Simulation summary

Within HSE06, C8H15FN6O4S in P-1, #2 is found to have a calculated least direct gap of 4.61 eV and a calculated band gap with spin-orbit coupling of 4.54 eV.
Within LDA, Th3P4-type Hf3N4 is found to have a calculated least direct gap of 1.01 eV. As measured, Hf3N4 (I-43d) has a band gap of 1.8 eV (cubic (c-Hf3N4)).
Within r2SCAN+U, neptunite (K0.5NaLi0.5FeTiSi4O12) is found to have a calculated least direct gap of 1.89 eV.
Within HSE06, AuInSe2 in P42/m is found to have a calculated least direct gap of 3.37 eV, a calculated band gap with spin-orbit coupling of 2.92 eV and a calculated least direct gap with spin-orbit coupling of 3.31 eV.
Within HSE06, Cu2CdGeTe3S in Cm, #8 is found to have a calculated least direct gap of 0.84 eV, a calculated band gap with spin-orbit coupling of 0.72 eV, a density of 5.70 g/cm³ and an energy above competing phases of 24 meV/atom.
SmErNCl3 in C2/m was studied in HSE06 (remark: 4f levels left out), where its calculated least direct gap equals 3.92 eV.
Within HSE06, LaPtSb in F-43m, #216 is found to have a calculated least direct gap of 0.78 eV.
Within r2SCAN+rVV10, C12H24CuN10O8 in P-1, #2 is found to have a calculated least direct gap of 1.97 eV.
Within HSE06, Ba3SrSn2 in Ibam is found to have a calculated least direct gap of 0.37 eV, a calculated band gap with spin-orbit coupling of 0.27 eV and a calculated least direct gap with spin-orbit coupling of 0.27 eV.
Within HSE06, LiTbO2 in Pnma, #62 (remark: 4f levels left out) is found to have a calculated least direct gap of 6.25 eV.
ordered Mg0.5Hg0.5SnP2 in I-42m, #121 was studied in HSE06, where its calculated least direct gap equals 0.96 eV.
Li2Si2O5·10H2O in Aea2, #41 was studied in HSE06, where its calculated least direct gap equals 7.11 eV.
Within HSE06, CeGdCu2O2Te2 in P4mm, #99 is found to have a calculated least direct gap of 2.32 eV.
NaSr3Br7 in Cmcm was studied in HSE06, where its calculated least direct gap equals 4.98 eV and its calculated band gap with spin-orbit coupling equals 4.92 eV.
Within HSE06, Rb3Co2Cl8 in R-3m, #166 is found to have a calculated least direct gap of 0.15 eV.
Mo2SBr2 in Cmcm, #63 was studied in HSE06, where its calculated least direct gap equals 1.79 eV. When it is measured, the band gap is 1.64 eV (292 K, scanning tunnelling spectroscopy).
Within HSE06, TlTi2Cl8 in P-1, #2 is found to have a calculated least direct gap of 0.27 eV.
Ba3ZnTa2O9 in P-3m1 was studied in HSE06, where its calculated least direct gap equals 5.16 eV, its calculated band gap with spin-orbit coupling equals 4.92 eV and its calculated least direct gap with spin-orbit coupling equals 5.04 eV.
BaIn2P2 in P21/m, #11 was studied in HSE06, where its calculated least direct gap equals 0.92 eV, its density equals 5.17 g/cm³ and its energy above competing phases equals -18 meV/atom.
Within HSE06, C8H14O6 in P21 is found to have a calculated least direct gap of 7.49 eV and a calculated band gap with spin-orbit coupling of 7.46 eV.
CsLu7S11 in Cmce, #64 was studied in B3LYP, where its calculated least direct gap equals 3.51 eV.
Within G0W0 from r2SCAN, defect chalcopyrite HgGa2Se4 (on the r2SCAN+rVV10 structure) is found to have a calculated least direct gap of 2.18 eV. Experiment gives it a smallest direct gap of 1.95 eV (thiogallate, 300 K, optical).
Fe2O(BO3) warwickite in P21/c, #14 was studied in r2SCAN+U+rVV10, where its calculated least direct gap equals 0.93 eV.
Within HSE06, Nd2Sn2O7 in Fd-3m (remark: 4f levels left out) is found to have a calculated least direct gap of 4.44 eV. As measured, Nd2Sn2O7 (Fd-3m) has a band gap of 3.5 eV (pyrochlore).
SrNiTiS3 in P21/m was studied in HSE06, where its calculated least direct gap equals 1.15 eV.
Within PBE0, YAlF6 in Fm-3m, #225 is found to have a calculated least direct gap of 10.34 eV, a density of 3.04 g/cm³ and an energy above competing phases of -5 meV/atom.
Within r2SCAN+rVV10, Na4NpSe5 in I4/m, #87 is found to have a calculated least direct gap of 0.36 eV and a calculated band gap with spin-orbit coupling of 0.29 eV.
RbMn3O6 in C2/m was studied in HSE06, where its calculated least direct gap equals 2.70 eV.
Within HSE06, Al2CS in I-42d, #122 is found to have a calculated least direct gap of 2.52 eV and a calculated band gap with spin-orbit coupling of 2.51 eV.
Within r2SCAN+U, InRhTiO5 in P-1, #2 is found to have a calculated least direct gap of 1.41 eV.
Within r2SCAN, Co2Si-type Sr2Ge is found to have a calculated least direct gap of 0.67 eV.
Within HSE06, AgAs2 in P21/c, #14 is found to have a calculated least direct gap of 1.20 eV and a calculated band gap with spin-orbit coupling of 0.95 eV.